r2SCAN+U predicts that MgTi3O4 (Pnma) has a volume of 10.3 Å³ per atom. r2SCAN predicts that Cs4Li3AgTi2Te8 (C2) (-2% biaxial strain in the (001) plane) has a volume of 36.3 Å³ per atom. r2SCAN predicts that Mn₂Pd₈Si (manganese palladium silicide) (Immm) has a volume of 15.1 Å³ per atom. r2SCAN predicts that TlOsO4 (I41/a) has a volume of 18.1 Å³ per atom. In the lab, BaSnO3 (Pm-3m) shows a volume of 13.87 Å³/atom (diffraction). PBEsol gives BaSnO₃ (barium tin oxide) (R3̄) a volume of 16.1 Å³ per atom. r2SCAN+rVV10 gives Cs₂CuHgBr₆ (cesium copper mercury bromide) (I4/mmm) a volume of 32.5 Å³ per atom. PET-OMat-S (machine-learned potential) predicts that the Sc-Rh-Cu compound Sc₃Rh₄Cu (R3̄m) has a volume of 15.8 Å³ per atom. PET-OMAD-S (machine-learned potential) gives Cu2AlInBr8 (C2) (1 + 1 superlattice) a volume of 29.8 Å³ per atom. r2SCAN gives Pa₄H₁₅ (protactinium hydride) (I4̄3d) a volume of 9.1 Å³ per atom. r2SCAN gives FrN₂H₅ (Pnma) a volume of 12.5 Å³ per atom. HSE06+D3(BJ) predicts that PAt₃ (R3̄) has a volume of 36.8 Å³ per atom. SevenNet-l3i5 (machine-learned potential) gives the V-Cr-Ru compound V₆CrRu (Cmmm) (under 20 GPa pressure) a volume of 12.2 Å³ per atom. r2SCAN gives the Co-In compound CoIn₈ (P6̄2m) (biaxially strained by -0.75% in the (0001) plane) a volume of 23.3 Å³ per atom. r2SCAN+rVV10 gives Cs₂NaCmI₆ (Fm3̄m) a volume of 45.4 Å³ per atom. r2SCAN+rVV10 gives Eu(OH)2Br (P21/m) a volume of 12.9 Å³ per atom. HSE06+D3 predicts that Au3InGa2Se6 (I-4) has a volume of 24.5 Å³ per atom.